Calculated properties

| formula | space group | case | theory | remark | result | lab value |
|---|---|---|---|---|---|---|
| RbIn<sub>4</sub> | I4/mmm, #139 | - | DFT-r2SCAN | - | phonon-limited resistivity at room temperature along the most conductive direction (r2SCAN) 17.59 μΩ cm | - |
| zinc-blende BN | - | +3% (110) biaxial strain | DFT-PBEsol | without LO-TO splitting | top zone-centre optical mode 1033 cm-1 | unstrained BN (zinc blende, F-43m): highest zone-centre phonon 1055 cm⁻¹ (UV Raman) |
| Zn<sub>2</sub>NCl | P3m1, #156 | isolated sheet, 3 monolayers | PBE+D3(BJ) | - | cleavage energy 0.4 J/m2 | - |
| NbMnSi | P-62m | - | DFT-r2SCAN | - | magnetization M 0.0 Bohr magnetons per atom | - |
| LaRh<sub>3</sub>Ga<sub>2</sub> | P6/mmm, #191 | +1% (0001) biaxial strain | DFT-PBE | doubtful: the k-mesh, or the interpolation on it, may be too coarse | electronic density of states near the Fermi level (within about 0.2 eV) 0.555 states/eV per atom | - |
| WMoC | P2<sub>1</sub>/c, #14 | - | DFT-PBE | - | K<sub>0</sub> 314 GPa | - |
| CsSbO3 | R-3 | atoms: as cut | DD-RSH-CAM | - | computed fundamental gap at the DD-RSH-CAM level 6.06 eV | - |
| HfNiB | F-43m | - | DFT-PBE | - | volume per atom 13 Å³/atom | - |